formula, space group, system, theory, remark, result, experiment
CaNb2O4, Pbcm, "F on O's site, site 4d at 0.49 0.64 0.25, in the growth that favours it most", r²SCAN with HSE06 band edges, further charges may be stable, formation energy with Fermi level in mid gap 1.82 eV, -
CuPt-ordered InGaSb2, R3m, -, r²SCAN+rVV10, -, shear modulus 26.9 GPa; Young's modulus 68.4 GPa; Poisson ratio 0.27; density 5.63 g/cm³; hydrostatic bulk modulus 49.5 GPa; universal anisotropy index 0.50, -
Rh2O3(II)-type alumina, -, -, HSE06, -, theoretical least direct gap 7.50 eV, "Al2O3 (α (sapphire), R-3c): band gap = 8.8 eV"
chalcopyrite copper aluminum diselenide, "I4̄2d, No. 122", -, LDA, -, volume 21.2 Å³/atom, volume = 21.54 Å³/atom (diffraction)
orthorhombic MnGeO₄, "Pmn2₁, No. 31", "temperature: 300, grain: 20", Boltzmann equation in r²SCAN, without scattering by spins, mean lattice thermal conductivity at 300 K by the Boltzmann equation in r2SCAN 39.49 W/(m K); lattice thermal conductivity in its worst direction at 300 K by the Boltzmann equation in r2SCAN 28.60 W/(m K); ratio of the best direction's lattice thermal conductivity to the worst's at 300 K by the Boltzmann equation in r2SCAN 2.01; mean lattice thermal conductivity in r2SCAN at 300 K in grains of 20 nm 10.9 W/(m K), -
orthorhombic SrCaSn₂O₆, "Pmn2₁, No. 31", "neutral V_O, lattice site 2a (0 0.28 0.57), μ_O at the O-rich limit", r2SCAN, -, unrelaxed formation energy 4.91 eV; change of net moment 0.0 μB, -
Ca6Ti5VN12, Pmm2, "double counting: following, bands: pbesol, kelvin: 600", "PBEsol+DMFT at 600 K, paramagnetic", -, "paramagnet's gap by DMFT 0.0 eV; mass enhancement by DMFT 1.56; electronic heat capacity coefficient γ by DMFT, per formula unit 9.1 mJ/(mol K²); paramagnet's largest lasting local moment along one axis by DMFT 0.46 μB; largest instantaneous local moment along one axis by DMFT 1.65 μB", -
tetragonal FeCo₃, "I4/mmm, No. 139", -, LDA, -, density of states within about 0.2 eV of the Fermi level 1.299 states/eV per atom; mean Fermi velocity 2.665 10⁵ m/s; spin polarisation near the Fermi level -47.00 %; largest spin moment on one atom 2.424 μB, -